{"formula": "CsSrBi", "sg": "P4/nmm", "case": "at 1 GPa", "xc": "LDA", "orientationally averaged effective hole mass (harmonic average) [m0]": 0.701}
{"formula": "grossular (Ca3Al2Si3O12)", "case": "nitrogen substituting for oxygen (NO)", "xc": "DD-RSH-CAM", "remark": "further charges may be stable", "transition level ε(+2/+3) measured from the VBM [eV]": 1.28, "transition level ε(+2/+3) measured down from the CBM [eV]": 7.90, "transition level ε(+1/+2) measured from the VBM [eV]": 2.65, "transition level ε(+1/+2) measured down from the CBM [eV]": 6.53, "transition level ε(0/+1) measured from the VBM [eV]": 3.12, "donor ionization energy (0/+1) [eV]": 6.06}
{"formula": "melt-quenched amorphous La–O (40 at.% La and 60 at.% O)", "case": "carbon at an interstitial site (C_i), site-averaged, EF at VBM, referenced to graphite", "xc": "r2SCAN", "remark": "the same calculation in HSE06 failed its lab check; a learned potential made the glass", "defect formation enthalpy in charge state -2 [eV]": 8.86, "defect formation enthalpy in charge state -3 [eV]": 11.61, "defect formation enthalpy in charge state -4 [eV]": 14.56}
{"formula": "P42/mnm MgF2(101) on Cmc21 Mg2PN3(100)", "xc": "r2SCAN+rVV10 with HSE06 band edges", "valence band offset of MgF2 with respect to Mg2PN3 [eV]": -4.54, "conduction band offset of MgF2 with respect to Mg2PN3 [eV]": -0.06}
{"formula": "Sr6Rh2Pd", "sg": "P-31m", "xc": "r2SCAN", "Bader volume averaged over Sr sites [Å³]": 27.6, "Bader volume averaged over Rh sites [Å³]": 52.3, "Bader volume averaged over Pd sites [Å³]": 59.9}
{"formula": "hexagonal CrIr3", "sg": "P63/mmc", "xc": "r2SCAN", "density of states at the Fermi energy [per eV per atom]": 0.66}
{"formula": "monoclinic Zn2Si2AsP3", "sg": "C2", "case": "phosphorus on the arsenic site (PAs), at the chemical potential limit most favorable to the defect", "xc": "r2SCAN with HSE06 band edges", "formation energy (charge 0, Fermi level at VBM) [eV]": -0.03}
{"formula": "cubic MoAs2", "sg": "Fd-3m", "xc": "PET-MAD-S 1.6 (machine-learned potential)", "softest optical mode frequency at q = 0 (negative if unstable) [cm^-1]": -40.75}
{"formula": "hexagonal BiTeCl", "sg": "P63mc", "case": "at the r2SCAN+rVV10 geometry", "observed": "band gap 0.77 eV (an absorption edge that doping may raise slightly, at 5 K, by infrared transmission, on thin flakes)", "xc": "PBE0", "calculated minimum direct energy gap [eV]": 2.45}
{"formula": "tetragonal Sr2MnTaO6", "sg": "I4/mmm", "xc": "r2SCAN+U", "modulus of hydrostatic compression [GPa]": 161}
{"formula": "rhombohedral PbNi2InO6", "sg": "R3", "xc": "r2SCAN", "largest atom-resolved magnetic moment [μB]": 1.33, "μ_0M_s [T]": 0.32, "abs(P(EF)) [%]": 100, "energy by which FM order is favored over the best competing order [meV per magnetic atom]": 5}
{"formula": "Ba2YScS5", "sg": "Cmc21", "case": "at 600 K", "xc": "r2SCAN+rVV10", "median group velocity of heat-carrying phonons along the direction of lowest thermal conductivity [km/s]": 1.8, "median relaxation time of heat-carrying phonons along the lowest-κ direction [ps]": 6.4}